DFT results

Within PBEsol, B2 CoAl in Pm-3m (at 12 GPa) is found to have a V/N of 10.6 A^3/atom.

Within r²SCAN, HfPdZn in P-62m is found to have a V/N of 16.8 A^3/atom.

rhombohedral BiI3 in R-3 was studied in r2SCAN+D4, where its V/N equals 44.2 A^3/atom. In the lab, it shows a volume of 42.23 Å³/atom (diffraction).

Within r²SCAN, Sc5Ta4N7 in R-3m (no spin) is found to have a V/N of 12.0 A^3/atom.

CaUF₆ in P2₁/m was studied in r²SCAN, where its V/N equals 12.9 A^3/atom.

Within r2SCAN+rVV10, Y₂GeCl₂ in R-3m is found to have a V/N of 26.3 A^3/atom.

Within r²SCAN, AgC₄N₃ in R-3c is found to have a V/N of 13.5 A^3/atom.

Mn₂Hf₃Ta₂O₁₃ in C2/m was studied in PBE, where its V/N equals 13.9 A^3/atom.

BaRh₂B₂ in I4/mmm was studied in PBEsol, where its V/N equals 17.0 A^3/atom. Experiment gives it a volume of 17.24 Å³/atom (diffraction).

Within r²SCAN, IrO₂ in P4₂/mnm ((001) in-plane biaxial strain of +2.4%) is found to have a V/N of 11.0 A^3/atom. In experiments on unstrained IrO2 (P42/mnm), the volume is 10.68 Å³/atom (diffraction).

Within r²SCAN, CaNiCuSi2 in I-4m2 is found to have a V/N of 15.6 A^3/atom.

Rb₂FeI₃Br in P2₁ was studied in r2SCAN+U, where its V/N equals 48.3 A^3/atom.

Within PBEsol, Li₂CN₂ in I4/mmm ((001) in-plane biaxial strain of +1.5%) is found to have a V/N of 11.9 A^3/atom. In experiments on unstrained Li2CN2 (I4/mmm), the volume is 11.78 Å³/atom (diffraction).

Within r2SCAN+D4, HgAuPS₄ in C2 is found to have a V/N of 24.6 A^3/atom.

Within r²SCAN, PuCl₃ in P6₃/m is found to have a V/N of 25.5 A^3/atom. In experiments on PuCl3 (P63/m), the volume is 24.99 Å³/atom (diffraction).

Within PET-OMat-S (machine-learned potential), perovskite KZnF3 in Pm-3m (+2% uniaxial strain along [001]) is found to have a V/N of 14.2 A^3/atom. In experiments on unstrained KZnF3 (Pm-3m), the volume is 13.29 Å³/atom (diffraction).

Within rev-vdW-DF2, Cu₂GeTe₃ in Imm2 is found to have a V/N of 27.1 A^3/atom.

Within r²SCAN, Ta7Ru6B8 in P6/m is found to have a V/N of 11.6 A^3/atom.

ScSn₄ in Cmcm was studied in PBEsol, where its V/N equals 24.8 A^3/atom.

ClOF in Cc was studied in r2SCAN+rVV10, where its V/N equals 16.7 A^3/atom.

Within r2SCAN+D4, Zn₂SeCl₂ in I-4m2 is found to have a V/N of 23.5 A^3/atom.

Within r2SCAN+D4, LaBiO2Br2 in P21/m is found to have a V/N of 21.7 A^3/atom.

InSb₂Se₄Br in C2/m was studied in r2SCAN+rVV10, where its V/N equals 27.7 A^3/atom. When InSb2Se4Br (C2/m) is measured, the volume is 27.35 Å³/atom (293 K, diffraction).

BaMnFe₄O₈ in P3 was studied in r2SCAN+U, where its V/N equals 12.6 A^3/atom.

Within PBE, CsBrF₆ in R-3m is found to have a V/N of 20.4 A^3/atom. In the lab, CsBrF6 (R-3) shows a volume of 17.48 Å³/atom (diffraction).

Within PBE, rutile OsO₂ (at p = 5 GPa) is found to have a V/N of 10.7 A^3/atom. Measurements on OsO2 (P42/mnm) at ambient pressure find a volume of 10.75 Å³/atom (diffraction).

SnGeO₄ in Cmmm was studied in PET-OMat-S (machine-learned potential), where its V/N equals 11.2 A^3/atom.

Within r²SCAN, BaCe₂YbO₆ in R3 is found to have a V/N of 16.2 A^3/atom.

LiCaSb in Pnma was studied in r2SCAN+rVV10, where its V/N equals 24.2 A^3/atom.

Zr₃Ru₃As₂Se in P-62m was studied in r²SCAN, where its V/N equals 16.5 A^3/atom.

rock-salt ZrC was studied in PBEsol, where its V/N equals 12.7 A^3/atom. In experiments on it, the volume is 12.98 Å³/atom (298 K, diffraction).

Within GFN1-xTB (tight binding), fcc Ti is found to have a V/N of 18.4 A^3/atom. In experiments on Ti (P63/mmc), the volume is 17.64 Å³/atom (diffraction).